DFT (r2SCAN) gives Ba5Bi2O9(O2) (Amm2, #38) a ΔE_f of -2.1 eV per atom. EAM (force field) predicts that PtAgCu2 (P4/mmm, #123) has a C11 of 189.4 GPa, a C12 of 22.07 GPa, a C13 of 110.1 GPa, a C33 of 195.9 GPa and a C44 of 63.89 GPa. DFT (r2SCAN) gives ThRu3C (Pm-3m, #221) a ρ_calc of 12.18 g/cm³, an E_hull (compound itself excluded from the hull) of -40 meV/atom, a cohesive energy E_c of 6.78 eV per atom and a DOS at E_F of 0.38 per eV per atom. derived from a Pourbaix diagram (r²SCAN+rVV10, with tabulated energies of ions and oxides) gives MnHfO4 (P2/c, #13) a largest thermodynamic driving force for aqueous decomposition at pH 0 over the 1.23 to 1.8 V potential window, normalized per Mn atom of 1.01 eV. DFT-PBE gives ZrPtGe (F-43m, #216) ((111) in-plane biaxial strain of +2%, no out-of-plane cell relaxation) a strain energy of 15.17 meV/atom and a mean in-plane normal stress in the tension-positive convention of 6.099 GPa. r²SCAN+rVV10 predicts that Rb2Ba2Pt (R-3m, #166) has a plasma energy (minimum over polarisation directions) of 2.52 eV and a solar absorptance α_s (flat surface) of 50 %. DFT (LDA) gives Si substituting for Al (next to 3 As and 1 Sb) in Al2AsSb (R3m) (1 in 14) a substitution energy E_sub of 1.8 eV. hybrid DFT (HSE06) predicts that c-BP (ε = +1% along [111], all other strain components zero) has a calculated lowest direct band-gap energy E_dir of 4.203 eV. In the lab, BP (F-43m) shows a smallest direct gap of 4.25 eV (film, photo- and electroreflectance). DFT-PBEsol gives MoSi (P4/nmm, #129) a ΔE_f of -0.5 eV per atom. DFT (r2SCAN) predicts that LiMg2TcN4 (Pnma) has a calculated E_P at the smallest direct gap of 0.19 eV. DFT-PBEsol predicts that B33 TiNi (Cmcm) has a bulk resistivity at room temperature of 34 μΩ·cm. In the lab, TiNi (phase not stated) shows a resistivity of 100 μΩ cm. DFT (r2SCAN) predicts that HfPS (P4/nmm) has a cell volume per atom of 17 Å³/atom. DFT-PBE predicts that Hf4Ni3As6P2 (P-4m2, #115) has a net spin moment of 0.0 μ_B/atom. DFT (r2SCAN) predicts that Na3PO4 (P-43n, #218) has a cell volume per atom of 13 Å³/atom. MACE-MPA-0 (machine-learned potential) gives Mn3FeSi4 (R3, #146) ([1-100], [0001] shear strain component = +3%) a strain energy of 3.997 meV/atom and a τ_shear of 3.692 GPa. DFT (r2SCAN) gives KBa2Ta3O10 (Amm2, #38) a ρ_calc of 7.28 g/cm³ and a cohesive energy E_c of 6.73 eV per atom. DFT (LDA) gives CdGa9 (Amm2, #38) (at 2.5 gigapascals) a cell volume per atom of 17 Å³/atom. r²SCAN+rVV10 gives half-Heusler ThPtSn a ρ_calc of 11.67 g/cm³ and a cohesive energy E_c of 6.50 eV per atom. DFT (r2SCAN) gives Sr-åkermanite (Sr2MgSi2O7) (P-421m) a ρ_calc of 3.68 g/cm³, an E_hull (compound itself excluded from the hull) of -18 meV/atom and a cohesive energy E_c of 6.12 eV per atom. r²SCAN, calibrated gives Fe2TiO6 (P312, #149) (element: Fe) a ⁵⁷Fe Mössbauer isomer shift δ of 0.15 mm/s. diffusion Monte Carlo on cohesion (with LDA's fixed nodes, against r²SCAN+rVV10) gives Ca2Mg2As2O (I4/mmm, #139) a DMC correction to E_coh of -0.36 eV per atom. optB86b-vdW gives NCl3 (P63) a cell volume per atom of 23 Å³/atom. vdW-DF-cx gives ordered Hf0.75Ti0.25N (Pm-3m, #221) a ΔE_f of -2.0 eV per atom. r²SCAN+U gives FeAlTiO5 (Cmc2_1, #36) a net spin moment of 0.0 μ_B/atom. MACE-MPA-0 (machine-learned potential) predicts that CaPd5 (P6/mmm, #191) has a cell volume per atom of 19 Å³/atom. Experimentally, it has a volume of 16.15 Å³/atom (diffraction). PBEsol with the coupling to phonons predicts that NbRh (P4/mmm, #123) has a Sommerfeld constant γ of 6.79 mJ/(mol K²). DFT-PBEsol gives ordered W0.5Mo0.5O3 (Cmmm, #65) (remark: doubtful: the gap is so narrow that the bands may be inverted) a hole effective mass m_h* harmonically averaged over directions of 1.925 m₀. DFT (r2SCAN) gives cubic ReO3 (-2.25% strain applied along the [110] axis) a cell volume per atom of 13 Å³/atom. In the lab, unstrained ReO3 (Pm-3m) shows a volume of 13.02 Å³/atom (diffraction). DFT-PBEsol predicts that InLiO (P4/mmm, #123) ((001) biaxial strain ε_∥ = -1.5%, ordered-cell indexing) has a lattice constant a of 2.938 angstrom and a c-axis length of 4.474 angstrom. DFT (r2SCAN) gives Ba2PN3 (Cmcm, #63) a ρ_calc of 5.58 g/cm³ and a cohesive energy E_c of 4.65 eV per atom. WC predicts that LiAg (Pm-3m, #221) (in the ScAg lattice) (remark: doubtful) has a ⟨v_F⟩ of 9.164 10⁵ m/s. r²SCAN+U+rVV10 gives V2F5 (C2/c, #15) (remark: the magnetic order is undecided) a largest atomic magnetic moment of 1.90 μ_B, a μ_0M_s of 0.70 T, a magnitude of the spin polarisation of the Fermi-level density of states of 100 % and a FM stabilisation energy against the most favourable competing order of 3 meV per magnetic atom.